Simulation summary

Task: estimate the DFT (r2SCAN) result for TiCu4Sn (F-43m).
Answer: magnitude of the spin contribution to the titanium magnetic moment in the presence of SOC 1.37 μ_B and total m_s (with SOC) 1.92 μB per formula unit

Q: What does hybrid DFT (HSE06) give for Cr3Sn (Pm-3n)?
A: The ΔH_f is 1.1 eV atom⁻¹.

Task: estimate the hybrid DFT (HSE06) result for a (100) film of Sr2Ni3 (thickness ~8 Å, Eu replacing the outermost Sr atoms).
Answer: magnetic moment per atom 1.7 μ_B/atom

Task: estimate the r2SCAN with HSE06 band edges result for La on the Ag site in La3AgSiSe7 (P63) (remark: further charges may be stable).
Answer: unpaired electron number in the q = +2 state 0.00 and unpaired electron number in the q = +1 state 1

Task: estimate the DFT (r2SCAN) result for CrSi2N4 (R3m).
Answer: V/N 10 Å3/atom

Task: estimate the revPBE result for Tl2CdSnSe4 (I-42m).
Answer: ΔH_f -0.4 eV atom⁻¹

Q: What does hybrid DFT (HSE06) give for RbPCl6 (C2/c)?
A: The computed VBM–CBM gap is 3.3 eV.

Task: estimate the r2SCAN+rVV10 result for F-43m InSb(110) on P63/mmc InGaO3(10-12).
Answer: ideal work of separation 0.81 J/m^2 and minimum distance across the interface d_min 2.09 Å

Q: What does r2SCAN+U give for GdCuMg2Mo6O16 (P3m1)?
A: The K_0 is 175 GPa.

Q: What does DFT (r2SCAN) give for Cr3Si-type Nb3Pt?
A: The V/N is 17 Å3/atom.
In the lab, it shows a volume of 16.96 Å³/atom (diffraction).

Task: estimate the r2SCAN with HSE06 band edges result for a film of C49-TiSi2 on Si(100), with segregated Mg (remark: this method failed its lab check).
Answer: φ_Bn 0.21 eV and φ_Bp 0.91 eV

Q: What does DFT (r2SCAN) give for NaRuO3 (Pnma)?
A: The ρ is 5.38 g/cm³, the energy above the convex hull of competing phases is 30 meV/atom and the cohesive energy of the solid is 4.56 eV atom⁻¹.

Task: estimate the r2SCAN + SOC result for holes in Pd3S (Cmcm) (remark: The undoped crystal's own electrons and holes change the coefficient by 10 μV/K or more up to 10²¹ per cm³ at 300 K, up to 10²¹ at 600 K and up to 10²¹ at 900 K, and the second set's often at heavier doping and lower temperature too. Those values, of which some even have their sign reversed, hang on the overlap, and on giving electrons and holes the same relaxation time. r2SCAN can close a real gap. HSE06 gives these bands no gap).
Answer: absolute Seebeck coefficient S(T = 300 K) at doping level N = 1e+18 cm⁻³ 1 μV/K, absolute Seebeck coefficient S(T = 300 K) at doping level N = 1e+19 cm⁻³ 1 μV/K, absolute Seebeck coefficient S(T = 300 K) at doping level N = 1e+20 cm⁻³ 2 μV/K and absolute Seebeck coefficient S(T = 300 K) at doping level N = 1e+21 cm⁻³ 11 μV/K

Task: estimate the DFT (r2SCAN) result for Ti2AgAl3 (R-3m).
Answer: reflectivity (450 nm) 45 %, reflectivity (550 nm) 51 %, reflectivity (633 nm) 55 % and reflectivity (650 nm) 55 %

Q: What does r2SCAN+rVV10 give for SrIn8Bi6 (R-3)?
A: The ΔH_f is -0.1 eV atom⁻¹.

Q: What does DFT (r2SCAN) give for SrAg2Sn2 (P4/nmm)?
A: The real part of the dielectric function at 633 nm is -5.8 and the dielectric loss factor ε″ at 633 nm wavelength is 6.7.